Simulation summary

Ba3SiO5 (space group I4/mcm, No. 140), gap: G0W0, wavelength: 589, thickness: 500 by r2SCAN with independent particles and G0W0's gap → polarization anisotropy of the absorption onset 0.14 eV, abs. coeff. (589 nm) 0.00 per μm, IPA optical dielectric constant 3.26, Abbe number 56.0
KCuSe (space group P63/mmc, No. 194), gap: HSE06, wavelength: 808, thickness: 500 by r2SCAN with independent particles and HSE06's gap → polarization anisotropy of the absorption onset 2.56 eV, abs. coeff. (808 nm) 4.44 per μm, maximum theoretical power conversion efficiency (PCE) of a solar absorber layer 500 nm thick 33.1 %, IPA optical dielectric constant 5.78
NaCa3SnSb (space group Pmn21, No. 31), gap: G0W0, wavelength: 700, thickness: 500 by r2SCAN with independent particles and G0W0's gap → polarization anisotropy of the absorption onset 0.47 eV, abs. coeff. (700 nm) 4.54 per μm, maximum theoretical power conversion efficiency (PCE) of a solar absorber layer 500 nm thick 30.9 %, IPA optical dielectric constant 10.21
ordered Ba0.8Ca0.2S (space group R-3m, No. 166), gap: HSE06, wavelength: 589, thickness: 500 by r2SCAN+rVV10 with independent particles and HSE06's gap → polarization anisotropy of the absorption onset 0.00 eV, abs. coeff. (589 nm) 0.00 per μm, maximum theoretical power conversion efficiency (PCE) of a solar absorber layer 500 nm thick 2.0 %, IPA optical dielectric constant 4.48, Abbe number 14.6
PbLuCuS3 (space group Cmcm), gap: HSE06, wavelength: 589, thickness: 500 by r2SCAN+rVV10 with independent particles and HSE06's gap → polarization anisotropy of the absorption onset 0.25 eV, abs. coeff. (589 nm) 0.00 per μm, maximum theoretical power conversion efficiency (PCE) of a solar absorber layer 500 nm thick 7.1 %, IPA optical dielectric constant 8.34
NaGeCl3 (space group R-3), gap: G0W0, wavelength: 589, thickness: 500 by r2SCAN+rVV10 with independent particles and G0W0's gap → polarization anisotropy of the absorption onset 0.35 eV, abs. coeff. (589 nm) 0.00 per μm, IPA optical dielectric constant 3.10, Abbe number 36.3
ThOTe (space group P4/nmm, No. 129) by r2SCAN with independent particles and HSE06's gap → polarization anisotropy of the absorption onset 1.07 eV
ScSBr (space group Pmmn, No. 59), gap: G0W0, wavelength: 589, thickness: 500 by r2SCAN with independent particles and G0W0's gap → polarization anisotropy of the absorption onset 0.40 eV, abs. coeff. (589 nm) 0.00 per μm, IPA optical dielectric constant 4.51, Abbe number 17.7
Hg4ScF5 (space group Cmmm) by r2SCAN with independent particles and HSE06's gap → polarization anisotropy of the absorption onset 0.27 eV
CuAlTe2 (space group I-42d, No. 122), gap: HSE06, wavelength: 800, thickness: 500 by r2SCAN with independent particles and HSE06's gap → polarization anisotropy of the absorption onset 0.07 eV, abs. coeff. (800 nm) 0.00 per μm, maximum theoretical power conversion efficiency (PCE) of a solar absorber layer 500 nm thick 15.8 %, IPA optical dielectric constant 7.96
As2O5 (space group P212121, No. 19), gap: G0W0, wavelength: 230, thickness: 500 by r2SCAN with independent particles and G0W0's gap → polarization anisotropy of the absorption onset 0.16 eV, abs. coeff. (230 nm) 0.34 per μm, IPA optical dielectric constant 3.10, Abbe number 54.4
MgIn2Se4 (space group C2/m, No. 12), gap: G0W0, wavelength: 589, thickness: 500 by r2SCAN+rVV10 with independent particles and G0W0's gap → polarization anisotropy of the absorption onset 0.11 eV, abs. coeff. (589 nm) 0.00 per μm, maximum theoretical power conversion efficiency (PCE) of a solar absorber layer 500 nm thick 9.8 %, IPA optical dielectric constant 6.00
paraelectric SbSI (space group Pnma, No. 62) by r2SCAN+D4 with independent particles and HSE06's gap → polarization anisotropy of the absorption onset 0.12 eV
cristobalite-like BPO4, gap: HSE06, wavelength: 589, thickness: 500 by r2SCAN with independent particles and HSE06's gap → polarization anisotropy of the absorption onset 0.03 eV, abs. coeff. (589 nm) 0.00 per μm, IPA optical dielectric constant 2.48, Abbe number 103.4 [measured: electronic permittivity = 2.7 (tetragonal I-4, single crystal, in the basal plane, 300 K, FTIR reflectivity)]